beta-MnO2 (P42/mnm): theory against experiment

### Cohesive energy
| source | value | notes |
|---|---|---|
| DFT-PBE | 5.06 eV/atom | calculated |
| r2SCAN+rVV10 | 5.13 eV/atom | calculated |
| DFT-r2SCAN | 4.98 eV/atom | calculated |
| measured | 4.4716 eV per atom | tetragonal, 0 K |

### Formation energy
| source | value | notes |
|---|---|---|
| DFT-r2SCAN | -2.008 eV/atom | calculated |
| PBE+U | -1.677 eV/atom | calculated |
| r2SCANh | -1.913 eV/atom | calculated |
| r2SCAN+U | -1.836 eV/atom | calculated |
| DFT-PBEsol | -1.782 eV/atom | calculated |
| r2SCAN+U+rVV10 | -1.849 eV/atom | calculated |
| DFT-HSE06 | -1.626 eV/atom | calculated |
| B3LYP | -1.826 eV/atom | calculated |
| DFT-PBE | -1.673 eV/atom | calculated |
| r2SCAN+rVV10 | -2.078 eV/atom | calculated |
| measured | -520 kJ/mol, or -1.8 eV/atom | formation enthalpy, 298 K, Kubaschewski thermochemical tables |
| measured | -520.03 kJ/mol, or -1.7966 eV/atom | formation enthalpy, pyrolusite, 298 K |
| measured | -124.2 kcal/mol, or -1.795 eV/atom | formation enthalpy, pyrolusite, 298 K |

### Density
| source | value | notes |
|---|---|---|
| DFT-PBEsol | 5.325 g/cm³ | calculated |
| DFT-r2SCAN | 5.25 g/cm³ | calculated |
| DFT-PBE | 5.13 g/cm³ | calculated |
| PBE+U | 5.01 g/cm³ | calculated |
| DFT-HSE06 | 5.3 g/cm³ | calculated |
| B3LYP | 5.16 g/cm³ | calculated |
| r2SCAN+U+rVV10 | 5.25 g/cm³ | calculated |
| r2SCAN+U | 5.21 g/cm³ | calculated |
| r2SCAN+rVV10 | 5.29 g/cm³ | calculated |
| r2SCANh | 5.3 g/cm³ | calculated |
| measured | 5.026 g/cm³ | pyrolusite, given as specific gravity |
| measured | 5 g/cm³ | pyrolusite |
| measured | 5.03 g/cm³ | pyrolusite, 298 K |

### Heat capacity at 300 K
| source | value | notes |
|---|---|---|
| r2SCAN+U, quasi-harmonic to first order, at constant pressure, with the electrons' part, if any | 51.9 J/(K mol MnO2) | calculated |
| a learned potential, quasi-harmonic to first order, at constant pressure, on a structure that the potential relaxed and DFT didn't | 52.8 J/(K mol MnO2) | calculated |
| measured | 54 J/(mol K) | heat capacity, β, 298 K |
| measured | 54.14 J/(mol K) | heat capacity, pyrolusite, 298 K |
| measured | 56.7 J/(mol K) | heat capacity, pyrolusite, 294 K |

### Static dielectric constant
| source | value | notes |
|---|---|---|
| PBEsol+U | 24 | calculated |
| r2SCAN+U and HSE06 | 21.9 | calculated |
| measured | 12.8 | pyrolusite, at 1 MHz |

### Volume
| source | value | notes |
|---|---|---|
| DFT-r2SCAN | 9.16 Å³/atom | calculated |
| SevenNet-l3i5 (machine-learned potential) | 9.728 Å³/atom | calculated |
| the RPA on the volume (on r2SCAN's orbitals) | 9.31 Å³/atom | calculated |
| MACE-MPA-0 (machine-learned potential) | 9.782 Å³/atom | calculated |
| DFT-HSE06 | 9.085 Å³/atom | calculated |
| B3LYP | 9.33 Å³/atom | calculated |
| DFT (LDA) | 8.781 Å³/atom | calculated |
| SevenNet-0 (machine-learned potential) | 9.743 Å³/atom | calculated |
| r2SCAN+rVV10 | 9.1 Å³/atom | calculated |
| r2SCAN+U | 9.24 Å³/atom | calculated |
| DFT-PBE | 9.37 Å³/atom | calculated |
| DFT-PBEsol | 9.037 Å³/atom | calculated |
| PBE+U | 9.61 Å³/atom | calculated |
| PET-OMat-S (machine-learned potential) | 9.764 Å³/atom | calculated |
| measured | 9.21 Å³/atom | diffraction |
| measured | 9.26 Å³/atom | diffraction |
| measured | 9.25 Å³/atom | diffraction |